β-silicon carbide was studied in DFT (r2SCAN), where its heat of formation equals -0.30 eV per atom. In experiments on SiC (F-43m), the formation enthalpy is -65.3 kJ/mol (β, cubic, 298 K).

BiAgOI$_{2}$ (#11) was studied in DFT (PBEsol), where its magnetization M equals 0.00 μ_B/atom.

Within PBEsol with the coupling to phonons, intermetallic BaSr (#221) is found to have an electronic specific heat coefficient γ of 5.82 mJ/(mol K²).

intermetallic Cs$_{3}$RbAg$_{4}$ (#229) was studied in r²SCAN+rVV10, where its magnetization M equals 0.00 μ_B/atom.

intermetallic SrIn$_{4}$ (#139) was studied in DFT (PBEsol), where its density ρ equals 6.38 g/cm³ and its density of states at the Fermi energy equals 0.21 per eV per atom.

BeAl2O4 (P63mc) was studied in hybrid DFT (HSE06), where its heat of formation equals -3.06 eV per atom. In experiments on BeAl2O4 (Pnma), the formation enthalpy is -2301 kJ/mol, or -3.407 eV/atom (298 K, Kubaschewski's thermochemical tables).

TaNb2CN2 (P3m1) was studied in PET-MAD-S 1.6 (machine-learned potential), where its cell volume per atom equals 11.1 Å³ per atom.

LiZn2GaO4 (Pc) was studied in DFT (r2SCAN), where its cell volume per atom equals 11.2 Å³ per atom.

Within TPSS, Ba$_{2}$MgWS$_{6}$ (barium magnesium tungsten sulfide) (#225) is found to have a density of states N(E) averaged over approximately E$_{F}$ ± 0.2 eV of 0.227 states/eV per atom.

intermetallic Y$_{12}$Ni$_{2}$Al$_{5}$ (#71) (nonmagnetic calculation) was studied in DFT (r2SCAN), where its density ρ equals 4.34 g/cm³, its energy of cohesion equals 4.30 eV per atom and its density of states at the Fermi energy equals 1.102 per eV per atom.

AgFe$_{2}$O$_{4}$ (silver iron oxide) (#2) (double counting: following, kelvin: 600) was studied in PBEsol+DMFT at 600 K, paramagnetic, where its paramagnetic DMFT band gap equals 1.0 eV, its largest long-lived local moment along one axis in paramagnetic DMFT equals 4.7 μ_B and its largest equal-time local moment ⟨m_z²⟩^(1/2) from dynamical mean-field theory (DMFT) equals 4.70 μ_B.

Sc$_{2}$ZnGe (scandium zinc germanide) (#225) was studied in DFT (r2SCAN), where its cell volume per atom equals 18.3 Å³ per atom.

Within DFT (PBEsol), pyrite iron disulphide (#205) (under 20 GPa) is found to have a lattice parameter along the a axis of 5.173 Å, a density ρ of 5.756 g/cm³, a nearest-neighbor distance averaged over all atoms of 2.133 Å, a distance from iron to the closest atom in its first coordination shell of 2.156 Å, a longest Fe bond length in the first coordination shell of 2.156 Å and a ΔV/V of -8.485 %. When FeS2 (C2 (pyrite type), Pa-3) at ambient pressure is measured, a = 5.42 Å (diffraction). When FeS2 (pyrite, Pa-3) at ambient pressure is measured, the density is 5 g/cm³.

Within DFT (PBE), YHfTaO$_{6}$ (yttrium hafnium tantalum oxide) (#149) is found to have a heat of formation of -3.27 eV per atom.

intermetallic CoZn$_{3}$ (#221) (double counting: fixed, kelvin: 600) was studied in PBEsol+DMFT at 600 K with a fixed double counting, paramagnetic, where its paramagnetic DMFT band gap equals 0.0 eV, its DMFT mass enhancement equals 1.5, its Sommerfeld parameter γ per f.u. in dynamical mean-field theory (DMFT) equals 10.6 mJ/(mol K²), its largest long-lived local moment along one axis in paramagnetic DMFT equals 0.3 μ_B and its largest equal-time local moment ⟨m_z²⟩^(1/2) from dynamical mean-field theory (DMFT) equals 1.32 μ_B.

Within GW (G0W0@HSE06), cesium tellurate (#91) (start: HSE06) is found to have a calculated band gap of 5.24 eV.

Within DFT (PBEsol), lanthanum lutetium oxide (#187) is found to have a heat of formation of -3.32 eV per atom.

Within hybrid DFT (HSE06), Na$_{2}$SrTiO$_{4}$ (sodium strontium titanium oxide) (#121) is found to have a calculated band gap of 5.66 eV.

Within DFT (r2SCAN), titanium monotelluride (#194) is found to have a density ρ of 6.29 g/cm³, a decomposition energy (negative if stable) of 44 meV per atom, an energy of cohesion of 4.24 eV per atom and a density of states at the Fermi energy of 0.48 per eV per atom.

Within r²SCAN+rVV10, K4TiMn2As4 (I-42m) is found to have a maximum altermagnetic spin splitting of 0.98 eV, a mean altermagnetic spin-splitting energy ⟨ΔE⟩ of 0.383 eV and an energy of the lowest non-altermagnetic order relative to the lowest altermagnetic order of 1.0 meV per magnetic atom.

Rb$_{3}$Mn$_{2}$Cl$_{7}$ (rubidium manganese chloride) (#139) was studied in r²SCAN+rVV10, where its magnetization M equals 0.00 μ_B/atom.

Within DFT (r2SCAN), intermetallic RbHg$_{2}$ (#74) is found to have a calculated band gap of 0.00 eV.

intermetallic UOsAl (#63) was studied in DFT (r2SCAN), where its density ρ equals 14.47 g/cm³, its decomposition energy (negative if stable) equals 20 meV per atom, its energy of cohesion equals 6.13 eV per atom and its density of states at the Fermi energy equals 0.93 per eV per atom.

chalcopyrite BeSiAs2 (I-42d) was studied in hybrid DFT (HSE06), where its calculated band gap equals 1.65 eV.

Within DFT (r2SCAN), TaRh$_{2}$B$_{2}$ (tantalum rhodium boride) (#144) (wavelength: 633, thickness: 10) is found to have a CIELAB chroma of 2, a fraction of incident solar radiation absorbed by a flat surface of 46 %, a T$_{vis}$ (daylight, 10 nm thick film) of 13 %, a hyperbolic bandwidth of 0.00 eV and a reflectance difference between polarizations at 633 nm of 3 points.

Within DFT (PBEsol), Nb$_{3}$Zr$_{2}$Si$_{2}$N$_{3}$ (#8) is found to have an avg. distance from Si to its 6 NNs of 2.657 Å.

Within DFT (PBEsol), calcium silicofluoride (#225) (remark: without LO-TO splitting) is found to have a highest optical phonon frequency at Γ of 710 cm^-1.

Within GFN1-xTB (tight binding), alpha-titanium is found to have a cell volume per atom of 18.2 Å³ per atom. Measurements on Ti (P63/mmc) find a volume of 17.66 Å³/atom (diffraction).

CrAuS4 (P2/m) was studied in hybrid DFT (HSE06), where its calculated band gap equals 0.87 eV.

SiO2: α-quartz with 1 Al and 1 H added, and 2 O and 1 Si removed, in charge state +2, structure de08b8 was studied in PBEsol, where its E − E$_{initial}$ equals -1.67 eV.

Within DFT (r2SCAN), Mn$_{7}$As$_{8}$ (manganese arsenide) (#164) is found to have a largest site-resolved magnetic moment of 3.65 μ_B, a spontaneous magnetization of 1.04 T, an abs((N_↑ − N_↓)/(N_↑ + N_↓)) at E$_{F}$ of 23 % and an energy of the lowest non-ferromagnetic order relative to the ferromagnetic state of 53 meV per magnetic atom.

NaCa$_{3}$N (sodium calcium nitride) (#156) was studied in DFT (r2SCAN), where its density ρ equals 1.75 g/cm³ and its energy of cohesion equals 2.92 eV per atom.